crystal & symmetry & case & functional & result & expt. \\
\hline
SrBi2O4 & C2/m & - & r2SCAN+rVV10 & single-crystal elastic constant C46 1.3 GPa & - \\
Ag3Cr(PO4)2 & C2/m & - & HSE06 & largest absolute integrated magnetization in any Cr atomic sphere 2.46 Bohr magnetons & - \\
YZnAsO & R-3m & start: r²SCAN & G0W0 from r2SCAN & smallest direct energy gap from single-shot GW with r²SCAN orbitals and eigenvalues 1.75 eV; E_g,dir − E_g (G0W0 on r2SCAN) 0.07 eV & YZnAsO (P4/nmm): band gap 1.9 eV (optical) \\
KGa3 & I-4m2 & neutral K vacancy, Wyckoff 2a, (x, y, z) = (0, 0, 0), K-rich chemical potentials & r2SCAN & energy of formation with atoms fixed at their unrelaxed positions 1.12 eV & - \\